FeCoRh4 (space group P4/mmm) was studied in r2SCAN meta-GGA, where its magnetic moment equals 0.00 μB/atom.
Within r2SCAN+U, an upper bound, Pb2FeNbO6 (space group I4mm) is found to have a barrier height ΔE for switching the polarization from +P to −P of 13.2 meV/atom.
Within r2SCAN meta-GGA, Ba (space group Im-3m) is found to have an elastic stiffness constant C11 of 12.7 GPa, an elastic stiffness constant C12 of 6.4 GPa and an elastic stiffness constant C44 of 9.0 GPa. Experimentally, it has a C11 of 12.6 GPa (single crystal), a C12 of 8 GPa (single crystal) and a C44 of 9.5 GPa (300 K, inelastic neutron scattering).
Within HISS, the (110) face of RbSb2 (space group C2/m) (4.0 Å film) (remark: doubtful: the k-mesh, or the interpolation on it, may be too coarse) is found to have a surface IP of 3.54 eV.
Within HSE06+SOC, holes in Ba4SnF10 (space group I4/m) (remark: The holes are so heavy that they may hop rather than move in bands, which the calculation assumes) is found to have an absolute Seebeck coefficient S(T = 300 K) at doping level N = 1e+18 cm⁻³ of 750 μV/K, an absolute Seebeck coefficient S(T = 300 K) at doping level N = 1e+19 cm⁻³ of 552 μV/K, an absolute Seebeck coefficient S(T = 300 K) at doping level N = 1e+20 cm⁻³ of 352 μV/K and an absolute Seebeck coefficient S(T = 300 K) at doping level N = 1e+21 cm⁻³ of 144 μV/K.
Within r2SCAN+SOC, V5NiRu6 (space group Immm) is found to have a magneto-crystalline anisotropy energy density K_MCA of 0.11 MJ/m³, a magnetocrystalline energy of 0.018 meV per magnetic atom and a spin magnetisation of 0.06 T.
The (11-20) surface of BaCaAg2Zn2 (space group P-3m1) (4.7 Å film) was studied in HSEsol+SOC, where its WF equals 3.16 eV.
Within r2SCAN meta-GGA, Ca2Mg3Rh (space group R-3m) is found to have a magnetisation μ_0M of 0.087 T and a spin polarization P at the Fermi energy of 32 %.
Within r2SCAN meta-GGA, NbRuAu (space group Cmcm) is found to have an interband ε_2 at 0.5 eV of 55, an interband ε_2 at 0.75 eV of 38, an interband ε_2 at 1 eV of 29, an interband ε_2 at 1.25 eV of 36, an interband ε_2 at 1.5 eV of 40 and an interband ε_2 at 2 eV of 39.
Within r2SCAN+U, Y5W2O12 (space group C2/m) is found to have an elastic stiffness constant C46 of 10.2 GPa.
Within r2SCAN meta-GGA, Sr3Ni6Sb4As2 (space group Immm) is found to have a plasma frequency ω_p of 3.77 eV, an rms electron group velocity at E_F of 4.71 ×10⁵ m/s, a ρ_0λ product of 17.3 ×10⁻¹⁶ Ω m², a min. plasma freq. of 2.60 eV, a ħω_p (max) of 4.51 eV and a ρ_0λ along the best axis of 13.0 ×10⁻¹⁶ Ω m².
Within r2SCAN meta-GGA, a random mixed crystal of Zr0.743Ce0.257O2 (space group Fm-3m) is found to have a mixing energy of 17.9 meV/atom, a ΔH_mix/[x(1 − x)] of 0.281 eV per shared site, a crystal density of 6.34 g/cm³ and a volume in excess of the Vegard's law prediction of 2.4 %.
Within PET-OMAD-S (machine-learned potential), CdInPTe (space group R3m) is found to have an enthalpy of formation of -0.23 eV atom⁻¹.
Within r2SCAN+SOC, free carriers (electrons) in Ba3BiN (space group P6_3/mmc) (remark: The undoped crystal's own electrons and holes change the coefficient by 10 μV/K or more up to 10¹⁸ per cm³ at 900 K, and the second set's often at heavier doping and lower temperature too. Those values hang on the gap, and on giving electrons and holes the same relaxation time. r2SCAN usually makes a gap too narrow. HSE06 gives these bands a gap of 0.99 eV) is found to have a (PF/τ)_max (300 K, abs(S) ≥ 100 μV/K) of 6.7 ×10¹⁰ W/(m K² s) and a (PF/τ)_max (600 K, abs(S) ≥ 100 μV/K) of 27 ×10¹⁰ W/(m K² s).
Within r2SCAN meta-GGA, TaFe9Al2 (space group P4/mmm) is found to have a crystal density of 8.29 g/cm³.
Ti4GaGeN2 (space group P-6m2) was studied in r2SCAN meta-GGA, where its average Bader volume per Ti atom equals 9.6 Å^3, its average Bader volume per Ga atom equals 20.9 Å^3, its average Bader volume per Ge atom equals 20.5 Å^3 and its average Bader volume per N atom equals 11.4 Å^3.
Within r2SCAN meta-GGA, the neutral carbon interstitial in W5Mo7 (space group P2/m) (24-atom cell) is found to have a D(E) averaged from about 0.4 eV below to about 0.4 eV above E_F of 0.569 states/eV per atom.
Within r2SCAN+rVV10 shifted to the HSE06 gap, CaAg4Cl6 (space group Cm) is found to have an index of refraction at 589 nm almost perpendicular to the ab-plane of 1.96, a real part of the refractive index for E ∥ b at 589 nm of 1.97 and a refractive index at 589 nm for light polarized at 6° to a of 2.03.
Within r2SCAN+U+rVV10, the (110) face of CrF4 (space group C2/c) (F termination above F, F, F, F and F) is found to have a direction-averaged surface stress (tensile positive) of 0.0 N/m.
Within r2SCAN+rVV10 with HSE06 band edges, N on Se's site in Ba5Se4S (space group Immm) (site 4j at 0.5 0 0.1) is found to have a number of unpaired electrons in the +1 charge state of 2, a number of unpaired electrons in the 0 charge state of 1 and a number of unpaired electrons in the -1 charge state of 0.00.
The Mössbauer signal from 99Ru nuclei in Ca2LaRuO6 (space group Pc) was studied in r2SCAN meta-GGA, where its isomeric shift of ruthenium referred to Ru metal equals 0.07 mm/s, its quadrupole coupling eQV_zz at the Ru site equals -0.13 mm/s, its V_zz at the Ru nucleus equals -1.71 ×10²¹ V/m² and its EFG asymmetry (Ru) equals 0.56.
YbSb2S4 (space group Pnma) was studied in r2SCAN meta-GGA, where its average Bader volume per Yb atom equals 15.2 Å^3, its average Bader volume per Sb atom equals 23.7 Å^3 and its average Bader volume per S atom equals 26.7 Å^3.
Within r2SCAN meta-GGA, Rh3IrPt2 (space group P4/mmm) is found to have a density of states at the Fermi energy of 1.15 per eV per atom.
Within r2SCAN meta-GGA, Mg2Ni3Ga (space group P6_3/mmc) is found to have an electron occupation of the 3d subshell per nickel atom of 9.0, a centroid of the occupied Ni 3d PDOS (E_F = 0) of -1.77 eV, an electron occupation of the 4s subshell per gallium atom of 1.5, a centroid of the occupied Ga 4s PDOS (E_F = 0) of -7.12 eV, an electron occupation of the 4p subshell per gallium atom of 2.9 and a centroid of the occupied Ga 4p PDOS (E_F = 0) of -3.72 eV.
Within r2SCAN meta-GGA, Ca5PtAu4 (space group P4/mmm) is found to have an elastic stiffness constant C11 of 92.3 GPa, an elastic stiffness constant C12 of 41.4 GPa, an elastic stiffness constant C13 of 45.3 GPa, an elastic stiffness constant C33 of 83.8 GPa, an elastic stiffness constant C44 of 27.6 GPa and an elastic stiffness constant C66 of 26.7 GPa.
Within PBEsol+D3(BJ), Cs2Cd2SPo2 (space group C2/m) is found to have a theoretical widest band gap in the vicinity of the Fermi level of 1.098 eV and a theoretical ε(lowest unoccupied) − ε(highest occupied) of 1.098 eV.
AgCu2Cl6 (space group P-1) was studied in r2SCAN+U+rVV10, where its site-averaged Ag spin moment (incl. induced contributions) equals 1 μ_B and its site-averaged Cu spin moment (incl. induced contributions) equals 1 μ_B.
Ca3SeO6 (space group R-3) was studied in PET-OMat-S+D3(BJ) (machine-learned potential), where its bulk modulus K equals 118 GPa.
VNiSi (space group C2/m) (on the lattice of TaNiSi) was studied in HSE03, where its D(E) averaged from about 0.2 eV below to about 0.2 eV above E_F equals 0.566 states/eV per atom.
NiRh2F12 (space group P-1) was studied in r2SCAN+U+rVV10, where its elastic stiffness constant C45 equals 2.7 GPa, its elastic stiffness constant C46 equals -1.5 GPa and its elastic stiffness constant C56 equals -4.6 GPa.
Fe4Ni (space group I4/m) (double counting: fixed, bands: r2scan, kelvin: 600) was studied in r2SCAN+DMFT at 600 K with a fixed double counting, where its magnetic-ion share of the DMFT DOS at the gap edge where that share is smaller (0 if gapless or if a wide band sets the gap) equals 0.00 % and its average long-lived magnetic moment of the Fe atoms from DMFT equals 1.89 μ_B.
Within r2SCAN meta-GGA, YZr3F15 (space group C2/c) is found to have a theoretical band gap of 6.57 eV.